MnO<sub>4</sub>Tc (P2<sub>1</sub>/c) by DFT (r2SCAN) => maximum local magnetic moment 2.43 Bohr magnetons, J<sub>s</sub> 0.00 T, lowest energy among non-FM spin configurations, referenced to FM -112 meV per magnetic atom
Ti<sub>7</sub>W (P-1) by DFT (r2SCAN) => maximum local magnetic moment 0.78 Bohr magnetons, J<sub>s</sub> 0.00 T, absolute DOS spin polarization at E<sub>F</sub> 0.0 %, lowest energy among non-FM spin configurations, referenced to FM -8 meV per magnetic atom
CrVO3 (P2/c) by r²SCAN+U => maximum local magnetic moment 2.40 Bohr magnetons, J<sub>s</sub> 0.00 T, lowest energy among non-FM spin configurations, referenced to FM -21 meV per magnetic atom
As<sub>2</sub>Co<sub>3</sub>Cr<sub>3</sub>Si (P-62m) by DFT (PBE) => maximum local magnetic moment 2.48 Bohr magnetons, J<sub>s</sub> 0.32 T, absolute DOS spin polarization at E<sub>F</sub> 13 %, lowest energy among non-FM spin configurations, referenced to FM -80 meV per magnetic atom
BCo<sub>2</sub>Y<sub>6</sub> (Immm) by DFT (PBEsol) => maximum local magnetic moment 0.69 Bohr magnetons, J<sub>s</sub> 0.00 T, absolute DOS spin polarization at E<sub>F</sub> 0.0 %, lowest energy among non-FM spin configurations, referenced to FM -5 meV per magnetic atom
As<sub>2</sub>BaCu<sub>2</sub>Fe (Cmcm) by DFT (PBE) => maximum local magnetic moment 2.04 Bohr magnetons, J<sub>s</sub> 0.00 T, absolute DOS spin polarization at E<sub>F</sub> 0.0 %, lowest energy among non-FM spin configurations, referenced to FM -85 meV per magnetic atom
full-Heusler MnRh<sub>2</sub>Sb (Fm-3m) by DFT (r2SCAN) => maximum local magnetic moment 4.08 Bohr magnetons, J<sub>s</sub> 1.04 T, absolute DOS spin polarization at E<sub>F</sub> 26 %
Ba<sub>4</sub>CoO<sub>5</sub> (Cmcm) by DFT (r2SCAN) => maximum local magnetic moment 0.90 Bohr magnetons, J<sub>s</sub> 0.00 T, lowest energy among non-FM spin configurations, referenced to FM -2 meV per magnetic atom
Er<sub>5</sub>Ru<sub>2</sub>Zn<sub>2</sub> (I4/mmm) by DFT (r2SCAN) (remark: 4f moments left out; the magnetic order is undecided) => maximum local magnetic moment 0.09 Bohr magnetons, J<sub>s</sub> 0.03 T, absolute DOS spin polarization at E<sub>F</sub> 1 %, lowest energy among non-FM spin configurations, referenced to FM 4 meV per magnetic atom
Be<sub>2</sub>NiO<sub>10</sub>Si<sub>2</sub>Yb<sub>2</sub> (P2<sub>1</sub>/c) by r²SCAN+U (remark: the magnetic order is undecided) => maximum local magnetic moment 1.69 Bohr magnetons, J<sub>s</sub> 0.00 T, lowest energy among non-FM spin configurations, referenced to FM -5 meV per magnetic atom
K<sub>2</sub>O<sub>4</sub>Tc (I4/mmm) by DFT (r2SCAN) => maximum local magnetic moment 0.35 Bohr magnetons, J<sub>s</sub> 0.00 T, lowest energy among non-FM spin configurations, referenced to FM -40 meV per magnetic atom
EuNbO4 (P2/c) by DFT (r2SCAN) (remark: the magnetic order is undecided) => maximum local magnetic moment 5.95 Bohr magnetons, J<sub>s</sub> 0.00 T, lowest energy among non-FM spin configurations, referenced to FM 0.0 meV per magnetic atom
CsP<sub>2</sub>S<sub>7</sub>V (C2) by DFT (PBE) => maximum local magnetic moment 1.57 Bohr magnetons, J<sub>s</sub> 0.00 T, lowest energy among non-FM spin configurations, referenced to FM -7 meV per magnetic atom
O<sub>2</sub>V (C2/m) by DFT (PBE) => maximum local magnetic moment 0.96 Bohr magnetons, J<sub>s</sub> 0.00 T, lowest energy among non-FM spin configurations, referenced to FM -13 meV per magnetic atom
AlCo<sub>2</sub>Cr (Fm-3m) by r²SCAN+rVV10 => maximum local magnetic moment 1.52 Bohr magnetons, J<sub>s</sub> 0.78 T, absolute DOS spin polarization at E<sub>F</sub> 98 %, lowest energy among non-FM spin configurations, referenced to FM 38 meV per magnetic atom [lab value: saturation moment per atom = 0.388 μB]
H<sub>7</sub>K<sub>4</sub>O<sub>18</sub>P<sub>4</sub>Ru<sub>2</sub> (P2<sub>1</sub>/c) by r²SCAN+rVV10 (remark: the magnetic order is undecided) => maximum local magnetic moment 1.05 Bohr magnetons, J<sub>s</sub> 0.08 T
CuNa<sub>3</sub>O<sub>8</sub>P<sub>2</sub> (C2/m) by DFT (r2SCAN) => maximum local magnetic moment 1.04 Bohr magnetons, J<sub>s</sub> 0.00 T, lowest energy among non-FM spin configurations, referenced to FM -15 meV per magnetic atom
Cs<sub>2</sub>I<sub>4</sub>Ni (I4/mmm) by r²SCAN+U => maximum local magnetic moment 1.53 Bohr magnetons, J<sub>s</sub> 0.00 T, lowest energy among non-FM spin configurations, referenced to FM -118 meV per magnetic atom
AuMn<sub>2</sub>Rh (I4/mmm) by DFT (r2SCAN) => maximum local magnetic moment 4.05 Bohr magnetons, J<sub>s</sub> 0.00 T, absolute DOS spin polarization at E<sub>F</sub> 0.0 %, lowest energy among non-FM spin configurations, referenced to FM -172 meV per magnetic atom
AsCo<sub>6</sub>Mn<sub>3</sub>Sn<sub>2</sub> (Immm) by DFT (r2SCAN) => maximum local magnetic moment 3.42 Bohr magnetons, J<sub>s</sub> 1.23 T, absolute DOS spin polarization at E<sub>F</sub> 73 %, lowest energy among non-FM spin configurations, referenced to FM 114 meV per magnetic atom
Co<sub>2</sub>ILa<sub>2</sub> (P6<sub>3</sub>/mmc) by DFT (r2SCAN) (remark: the magnetic order is undecided) => maximum local magnetic moment 1.72 Bohr magnetons, J<sub>s</sub> 0.22 T, absolute DOS spin polarization at E<sub>F</sub> 38 %, lowest energy among non-FM spin configurations, referenced to FM 1 meV per magnetic atom
CoMn<sub>2</sub>NaO<sub>6</sub> (Cm) by r²SCAN+U => maximum local magnetic moment 2.66 Bohr magnetons, J<sub>s</sub> 0.59 T, lowest energy among non-FM spin configurations, referenced to FM 0.0 meV per magnetic atom
Ag3FeCl6 (R3) by r²SCAN+U+rVV10 => maximum local magnetic moment 4.01 Bohr magnetons, J<sub>s</sub> 0.00 T, lowest energy among non-FM spin configurations, referenced to FM -15 meV per magnetic atom
CaFe<sub>2</sub>O<sub>4</sub> (R3m) by DFT (r2SCAN) => maximum local magnetic moment 3.82 Bohr magnetons, J<sub>s</sub> 0.69 T, lowest energy among non-FM spin configurations, referenced to FM -144.8 meV per magnetic atom [lab value: CaFe2O4 (Pnma): ordered moment = 4 μB (for Fe, 4.2 K)]
RbCr(SO4)2 (C2/m) by DFT (r2SCAN) => maximum local magnetic moment 2.38 Bohr magnetons, J<sub>s</sub> 0.00 T, lowest energy among non-FM spin configurations, referenced to FM -7.8 meV per magnetic atom [lab value: RbCr(SO4)2 (P-3): saturation moment per atom = 0.25 μB (powder, 1.8 K, magnetisation against field)]
Bi<sub>2</sub>Fe (I4/mcm) by DFT (r2SCAN) => maximum local magnetic moment 2.98 Bohr magnetons, J<sub>s</sub> 0.00 T, absolute DOS spin polarization at E<sub>F</sub> 0.0 %, lowest energy among non-FM spin configurations, referenced to FM -16 meV per magnetic atom
Cs4CrS4 (R3c) by DFT (PBE) => maximum local magnetic moment 1.68 Bohr magnetons, J<sub>s</sub> 0.06 T, lowest energy among non-FM spin configurations, referenced to FM 0.0 meV per magnetic atom
CoCs<sub>4</sub>IO<sub>2</sub> (Immm) by DFT (r2SCAN) => maximum local magnetic moment 2.02 Bohr magnetons, J<sub>s</sub> 0.00 T, absolute DOS spin polarization at E<sub>F</sub> 0.0 %, lowest energy among non-FM spin configurations, referenced to FM -22 meV per magnetic atom
Co<sub>3</sub>H<sub>2</sub>In<sub>3</sub>Zr<sub>3</sub> (P-62m) by DFT (r2SCAN) => maximum local magnetic moment 1.16 Bohr magnetons, absolute DOS spin polarization at E<sub>F</sub> 19 %
AsGdRh (I4<sub>1</sub>md) by DFT (r2SCAN) => maximum local magnetic moment 7.06 Bohr magnetons, J<sub>s</sub> 0.00 T, absolute DOS spin polarization at E<sub>F</sub> 0.0 %, lowest energy among non-FM spin configurations, referenced to FM -2 meV per magnetic atom
As<sub>4</sub>GdRu<sub>6</sub> (P-6m2) by DFT (r2SCAN) => maximum local magnetic moment 7.03 Bohr magnetons, J<sub>s</sub> 0.48 T, absolute DOS spin polarization at E<sub>F</sub> 1 %, lowest energy among non-FM spin configurations, referenced to FM 0.0 meV per magnetic atom
Mg2V2O5 (C2/m) by r²SCAN+rVV10 => maximum local magnetic moment 1.45 Bohr magnetons, J<sub>s</sub> 0.00 T, lowest energy among non-FM spin configurations, referenced to FM -54 meV per magnetic atom